Computed values

Pb3HgO3 in R-3; r2SCAN+rVV10; electric field gradient Vzz at Pb -44.7 ×10²¹ V/m²; Pb quadrupolar asymmetry parameter ηQ 0.43; electric field gradient Vzz at O -4.12 ×10²¹ V/m²; O quadrupolar asymmetry parameter ηQ 0.55; O quadrupolar coupling constant CQ (absolute value) 2.55 MHz; highest ν_NQR(O) 0.727 MHz
perovskite SrIrO3 in Pnma, at T = 300 K; DFT-r2SCAN; lattice thermal conductivity along the a axis within a single 100 nm grain 2.9 W m-1 K-1; single-grain lattice thermal conductivity κl (b axis, 100 nm grain) 3.1 W m-1 K-1; κL along c in a single 100 nm grain 2.9 W m-1 K-1
rhombohedral MgTiO3 (0001) on a hexagonal CdSe (0001)A substrate; r2SCAN+rVV10; work of separation W_sep 0.91 J m-2; closest atomic contact across the interface 2.42 Å; interface dipole -1.97 eV
Rh (001) in contact with β-NaFeO2-structured MgSiN2 (010); r2SCAN+rVV10; interfacial distance 1.67 Å
Ag2Ta2Se5 in P21/c; r2SCAN+rVV10; heat of formation -0.65 eV/atom
Tb3ZrS6 in Pnnm; r2SCAN+rVV10; elastic shear modulus 47 GPa; elastic modulus (E) 120 GPa
Mg2Ga3AlO8 in R3m; DFT-r2SCAN; lattice parameter along the a axis 5.844 Å; lattice parameter c 14.27 Å; calculated density 4.871 g/cm^3; mean nearest-neighbour (NN) spacing 1.902 Å; shortest O–X distance (X in the first shell) 1.826 Å; maximum first-shell bond length around oxygen 2.077 Å
NdN in Fm-3m, (311) surface, ending in half a plane of Nd over N; DFT-r2SCAN (remark: 4f levels left out); azimuthally averaged tensile surface stress 0.3 N/m
Sc5MoN6 in C2/m; DFT-r2SCAN; elastic shear modulus 172 GPa; elastic modulus (E) 410 GPa; Poisson's ratio 0.19; calculated density 5.06 g/cm^3; inverse volume compressibility 222 GPa; elastic anisotropy index Aᵁ 0.01
Ag2MgGeSe4 in I-4; r2SCAN+rVV10; number of electrons in occupied 4d states per Ag atom 9.9; band center ε_4d − E_VBM of occupied Ag states -3.15 eV; number of electrons in occupied 4s states per Ge atom 1.3; band center ε_4s − E_VBM of occupied Ge states -9.81 eV; number of electrons in occupied 4p states per Ge atom 2.2; number of electrons in occupied 4p states per Se atom 4.8
LaPd3O4 in Pm-3n; DFT-r2SCAN; stiffness matrix element C11 226 GPa; stiffness matrix element C12 159 GPa; stiffness matrix element C44 55.4 GPa
InAl3P2As2 in Amm2; DFT-r2SCAN; heat of formation -0.59 eV/atom
TaW2Ru in C2/m; DFT-HSE06; min. optical phonon freq. at Γ (imag. as negative) 50.85 cm^-1
Pb2SiS4 (lead thiosilicate) in P21/c; DFT-r2SCAN; volume per atom 25.9 Å³ per atom [lab value: volume = 24.43 Å³/atom (diffraction)]
PtAuBi3 in P21/m; DFT-r2SCAN; density of states N(E) averaged over approximately EF ± 0.2 eV 0.389 states/eV per atom
hexagonal LiNbO2 (0001) on a tetragonal Ba2HfS4 (001) substrate; r2SCAN+rVV10; work of separation W_sep 0.854 J m-2; closest atomic contact across the interface 2.21 Å; interface dipole -1.09 eV
Ni3AgSn2Sb in Cm, P = 8 GPa; WC; volume per atom 16.2 Å³ per atom
Ca5In4Al in P4/mmm; DFT-r2SCAN; ρλ along the worst axis 16.2 ×10⁻¹⁶ Ω m²
hexagonal magnesium diboride; DFT-PBEsol; volume per atom 9.5 Å³ per atom [lab value: volume = 9.68 Å³/atom (diffraction)]
FePd4In in C2/m; DFT-r2SCAN; number of electrons in occupied 3d states per Fe atom 6.4; occupied Fe 3d band centre relative to EF -3.69 eV; number of electrons in occupied 4d states per Pd atom 9.4; occupied Pd 4d band centre relative to EF -2.83 eV; number of electrons in occupied 5s states per In atom 1.1; occupied In 5s band centre relative to EF -6.60 eV
Ca2Ag3 in R-3m; DFT-r2SCAN; spectral reflectance R(λ) at 450 nm 65 %; spectral reflectance R(λ) at 550 nm 71 %; spectral reflectance R(λ) at 633 nm 75 %; spectral reflectance R(λ) at 650 nm 75 %
K3Li2Ba3Al4O2(BO3)6F in P-62c; DFT-r2SCAN; energy above the convex hull 4 meV per atom; atomization energy per atom 6.02 eV/atom; calculated density 3.20 g/cm^3
InCrSnCl6 in P312; r2SCAN+U+rVV10; net magnetization 0.00 μB/atom
Zr2NiAl in P21/m; DFT-r2SCAN; color coordinate L* 77; a* value 2; b* 0.00; CIELAB chroma 2
AgAlMo2O8 in C2/c; DFT-r2SCAN; electric field gradient Vzz at Ag 4.81 ×10²¹ V/m²; Ag quadrupolar asymmetry parameter ηQ 0.56; electric field gradient Vzz at Al 0.51 ×10²¹ V/m²; Al quadrupolar asymmetry parameter ηQ 0.74; Al quadrupolar coupling constant CQ (absolute value) 1.80 MHz; highest ν_NQR(Al) 0.498 MHz
SrIrPdAl5 in Imm2; DFT-r2SCAN; calculated band gap Eg 0.00 eV
C9H13NO3S2 in Pmn21; r2SCAN+rVV10; mean net atomic charge of C from Bader analysis 0.07 e; mean net atomic charge of H from Bader analysis 0.10 e; mean net atomic charge of O from Bader analysis -1.39 e; mean net atomic charge of N from Bader analysis -1.05 e; mean net atomic charge of S from Bader analysis 1.66 e
CaPbZr2O6 in Imm2; DFT (LDA); heat of formation -3.30 eV/atom
K2AlH5 in P4/mmm; G0W0+BSE; lowest direct exciton binding energy 0.882 eV; RI at 589 nm (incl. excitons) 1.740
Ca2PbSi3O9 in P-1; DFT-r2SCAN; position of the strongest infrared absorption band 950 cm^-1; maximum IR mode intensity 1240 km/mol; total infrared intensity 10409 km/mol; ωLO,max 1072 cm^-1
TaFeGe in Pnma, (001) facet, top layer Fe, then Ge; DFT-r2SCAN; vacuum work function 4.22 eV
CdHgZn2S4 in P-42m; CAM-B3LYP; calculated band gap Eg 4.59 eV